When BaGaSbS4 [P21/m] is calculated with r²SCAN+rVV10, the B/G is 2.17, the longitudinal elastic wave velocity (v_l) is 2.86 km/s, the transverse elastic wave velocity v_t is 1.53 km/s, the mean sound velocity v_m is 1.71 km/s, the Debye temperature is 170 K and the minimal lattice thermal conductivity (k_min) is 0.37 W m-1 K-1.
When Ba₂Zr₇O₁₆ [R3̄] (at a temperature of 300 K) is calculated with r²SCAN, the phonon thermal conductivity along the a axis is 4.5 W m-1 K-1, the κ_L,b is 4.5 W m-1 K-1 and the κ_L,c is 5.9 W m-1 K-1.
When CrFeCoGe (101) [Imm2] (a half layer of Fe termination above Cr and, on the other side, a half layer of Fe termination above Ge) is calculated with r²SCAN, the avg. surface energy γ_s is 2.00 J m⁻² and the average of the principal surface stresses (mean of both faces, tension positive) is 1.5 N/m.
When BaInGa [P6̄m2] is calculated with r²SCAN, the reflectance trough wavelength is 610 nm and the R_min at the reflectivity dip is 28 %.
When BaS [R3m] is calculated with HSE06, the crystallographic density D_x is 4.302 g/cm3, the mean nearest-neighbor separation is 3.188 Å, the lattice constant a is 4.423 Å, the lattice parameter c is 23.16 Å and the average nearest-neighbor distance at the 6-coordinate S site is 3.201 Å. Experimentally, BaS (Fm-3m) has a density of 4.25 g/cm³.
We ran r²SCAN on Li₅Ti₁₀B₂₄ [P6/mmm] and found that its crystallographic density D_x is 3.32 g/cm3, its energy relative to competing phases is 14 meV per atom, its atomization energy per atom is 6.11 eV per atom and its density of states at the Fermi level is 0.13 per eV per atom.
We ran HSE06 with spin–orbit coupling on free holes in Mg₃In₂F₈ [C2/m] and found that its (S²σ/τ)_max at T = 300 K is 7.6 ×10¹⁰ W/(m K² s), its (S²σ/τ)_max at T = 600 K is 17 ×10¹⁰ W/(m K² s) and its (S²σ/τ)_max at T = 900 K is 24 ×10¹⁰ W/(m K² s).
When the XPS Sr 3d signal of SrIrIn₂ [Cmcm] (reference: strontium, in space group 225) is calculated with r²SCAN, the Fermi-level-referenced binding energy (BE) is 132.93 eV, the core-level shift (CLS) is -1.27 eV, the initial-state contribution to the core-level shift is -1.47 eV and the BE shift due to core-hole screening is 0.20 eV.
We ran r²SCAN with spin–orbit coupling on free holes in Ba₂TbSbO₆ [Fm3̄m] and found that its thermoelectric power (TEP) at 900 K with doping of 1e+18 per cubic centimetre is 849 μV/K, its thermoelectric power (TEP) at 900 K with doping of 1e+19 per cubic centimetre is 651 μV/K, its thermoelectric power (TEP) at 900 K with doping of 1e+20 per cubic centimetre is 452 μV/K and its thermoelectric power (TEP) at 900 K with doping of 1e+21 per cubic centimetre is 254 μV/K.
We ran r²SCAN+U+rVV10 on V3OF11 [Pc] and found that its incompressibility is 27 GPa.
When Rb2AcYTe4 [P2/m] is calculated with SevenNet-l3i5 (machine-learned potential), the min. optical phonon freq. at Γ (imag. as negative) is 26.09 1/cm.
We ran r²SCAN shifted to the HSE06 gap on hexagonal InGaO₃ and found that its n(0) is 1.94, its ion-clamped dielectric constant is 3.76, its refractive index at 589 nm is 1.98, its static electronic birefringence is 0.022, its optical birefringence at 589 nm is 0.013 and its V-number is 30.
We ran PBEsol on Cd2SSe [Pmm2] and found that its min. optical phonon freq. at Γ (imag. as negative) is 31.51 1/cm, its lattice thermal conductivity (κ_xx + κ_yy + κ_zz)/3 at 300 K is 6.792 W m-1 K-1 and its isotropic average of the lattice thermal conductivity tensor at 300 K in the absence of isotopic disorder is 6.948 W m-1 K-1.
We ran rVV10 on ordered Mg₀.₅Cd₀.₅O [R3m] (remark: doubtful) and found that its harmonic mean of the directional hole effective masses is 0.535 m_0.
We ran HSE06 on Bi7V24AsO72 [C2] and found that its calculated band-gap energy is 3.80 eV.
When YSbBr6 [C2] is calculated with r²SCAN+rVV10, the electron affinity of the monolayer is 3.41 eV, the layer thickness d (between outermost atomic centres) is 3.20 Å, the repeat distance per layer in the bulk is 6.34 Å and the shortest interatomic distance between layers is 3.90 Å.
When La₅ZnSi₂ [I4/mcm] is calculated with r²SCAN, the saturation magnetization is 0.024 T and the P(E_F) is -13 %.
When A7 P is calculated with r²SCAN+rVV10, the single-crystal elastic constant C11 is 204 GPa, the single-crystal elastic constant C12 is 64.6 GPa, the single-crystal elastic constant C13 is 23.0 GPa, the single-crystal elastic constant C33 is 73.2 GPa, the single-crystal elastic constant C44 is 103 GPa and the single-crystal elastic constant C14 is -37.9 GPa.
When Ca3CuAu6Ge4 [Imm2] is calculated with r²SCAN, the optical dielectric constant (real part, 633 nm) is -1.0 and the imaginary part of the dielectric constant at a wavelength of 633 nm is 20.
We ran r²SCAN on Pt₃Sn₄ [C2/m] and found that its bandwidth of hyperbolic dispersion is 0.00 eV and its mean interband ε″ (800–2500 nm) is 33.
We ran r²SCAN on Ir₃PtAl₄ [P4/mmm] and found that its single-crystal elastic constant C11 is 429 GPa, its single-crystal elastic constant C12 is 112 GPa, its single-crystal elastic constant C13 is 194 GPa, its single-crystal elastic constant C33 is 277 GPa, its single-crystal elastic constant C44 is 117 GPa and its single-crystal elastic constant C66 is 118 GPa.
We ran r²SCAN on Pd₇Cu₄Au [P3̄m1] and found that its volume-specific absorption cross-section σ_abs/V of a small sphere in H₂O (400–700 nm) is 20 μm²/μm³ and its volume-specific absorption cross-section σ_abs/V of a small sphere in H₂O (700–1350 nm) is 4.4 μm²/μm³.
When TiCrMn [Amm2] is calculated with r²SCAN, the DOS at E_F is 0.71 per eV per atom.
When a nanosheet of NbMoS₄ [Cm] (2-layer) is calculated with r²SCAN+D3(BJ), the energy of cleavage is 0.52 J m⁻².
We ran r²SCAN on RbYS₄ [P4/nbm] and found that its vibrational Helmholtz energy A_vib at 50 K is 36 meV per atom, its vibrational Helmholtz energy A_vib at 100 K is 32 meV per atom, its vibrational Helmholtz energy A_vib at 200 K is 14 meV per atom, its vibrational Helmholtz energy A_vib at 298 K is -14 meV per atom, its vibrational Helmholtz energy A_vib at 600 K is -143 meV per atom and its vibrational Helmholtz energy A_vib at 1000 K is -372 meV per atom.
When NaGeB3 [Pnnm] is calculated with r²SCAN, the mean atomic volume is 12.3 Å³/atom.
When KLiCdS2 [P3m1] is calculated with PBEsol, the min. optical phonon freq. at Γ (imag. as negative) is 79.67 1/cm, the ⟨ε_∞⟩ is 4.638 and the static refractive index n(0) averaged over directions is 2.154.
We ran SevenNet-l3i5+D3(BJ) (machine-learned potential) on ordered In₀.₅Al₀.₅As₀.₁₂₅P₀.₆₂₅Sb₀.₂₅ [P1] and found that its longitudinal wave velocity of the polycrystalline aggregate is 4.834 km/s, its S-wave velocity of the polycrystalline material is 2.570 km/s and its Debye temperature Θ_D from the average sound velocity is 292.1 K.
When CsBi₂CuS₄ [Cmc2₁] is calculated with r²SCAN+rVV10, the VB1–VB2 splitting is 0.00 eV.
When free carriers (electrons) in ZnAl₄O₇ [C2/c] is calculated with HSE06 with spin–orbit coupling, the thermoelectric power (TEP) at 900 K with doping of 1e+18 per cubic centimetre is -522 μV/K, the thermoelectric power (TEP) at 900 K with doping of 1e+19 per cubic centimetre is -326 μV/K and the thermoelectric power (TEP) at 900 K with doping of 1e+20 per cubic centimetre is -147 μV/K.
When CuZn₂F₆ [P4₂/mnm] is calculated with r²SCAN+U, the absolute value of the nuclear quadrupole coupling constant of zinc is 11.3 MHz and the maximum zinc nuclear quadrupole resonance (NQR) frequency is 3.12 MHz.
We ran rev-vdW-DF2 on SnCl2 [Fm-3m] and found that its E_form is -1.14 eV per atom. Experiment gives SnCl2 (Pnma) a formation enthalpy of -325.1 kJ/mol (298 K, tabulated standard enthalpy of formation).